Within PBEsol, TaNbC2 (tantalum niobium carbide) [P-3m1] is found to have an elastic constant C13 of 192.8 GPa, an elastic constant C33 of 654.4 GPa, an elastic constant C44 of 140.2 GPa, a Drude plasma energy (mean over directions) of 4.731 eV, a Drude plasma energy (in the basal plane) of 4.348 eV and a Drude plasma energy (along c) of 5.414 eV.
Within PBEsol, WC-type NbN is found to have a lowest optical phonon at the zone centre (negative if imaginary) of 524.3 cm⁻¹.
Within HSE06, stolzite (PbWO4) is found to have a calculated least direct gap of 4.71 eV, a density of 8.25 g/cm³ and an energy above competing phases of -53 meV/atom. In experiments on it, the band gap is 3.9 eV (scheelite) and the density is 8.408 g/cm³ (stolzite, X-ray density).
KVF3 (potassium vanadium fluoride) [P-1] was studied in PBE, where its density equals 2.85 g/cm³, its energy above competing phases equals 118 meV/atom and its cohesive energy equals 4.54 eV/atom.
Within PBE+D3(BJ), a sheet of Zn2PI [R3m] (4-layer) is found to have a hole mass (harmonic mean over directions) of 0.177 m_e.
AlB2-type LuB2 was studied in WC, where its volume equals 10.9 Å³/atom. In the lab, LuB2 (P6/mmm) shows a volume of 11.26 Å³/atom (diffraction).
Within HSE06, MgScAlO4 (magnesium scandium aluminum oxide) [R3m] is found to have a calculated band gap of 6.11 eV.
Ca5Pt3Au2 intermetallic [Cmcm] was studied in r2SCAN, where its density equals 8.25 g/cm³, its energy above competing phases equals 1 meV/atom, its cohesive energy equals 4.37 eV/atom and its states at Fermi level equals 0.33 per eV per atom.
CaBeB (calcium beryllium boride) [P-6m2] was studied in r2SCAN+rVV10, where its volume equals 14.8 Å³/atom.
Within r2SCAN, USbAs [P4/nmm] is found to have a largest atomic moment of 2.11 μB, a magnetisation of 0.00 T, a size of the spin polarisation at Fermi level of 0.0 % and a lead of parallel spins over the best other order of -23 meV per magnetic atom.
AlB2-type YB2 (ε_biax = +0.75% in the (10-10) plane) was studied in PET-MAD-S 1.6 (machine-learned potential), where its lowest optical phonon at the zone centre (negative if imaginary) equals 315.6 cm⁻¹.
Within HSE06, SnGe4Si [Imm2] is found to have a calculated band gap of 0.55 eV.
Within revPBE, hexagonal WC is found to have a volume of 10.6 Å³/atom. Measurements on it find a volume of 10.32 Å³/atom (diffraction).
BeB2O4 [R-3] was studied in r2SCAN, where its energy of formation equals -2.71 eV/atom.
Within WC+SOC, antifluorite Mg2Sn (remark: doubtful) is found to have a density of states within about 0.2 eV of the Fermi level of 0.088 states/eV per atom.
Within r2SCAN, Sr2NiTeO6 [I4/m] is found to have a density of 6.15 g/cm³, an energy above competing phases of -35 meV/atom and a cohesive energy of 4.89 eV/atom. Experiment gives Sr2NiTeO6 (monoclinic distorted perovskite, C2/m) a density of 6.15 g/cm³ (X-ray density, X-ray diffraction).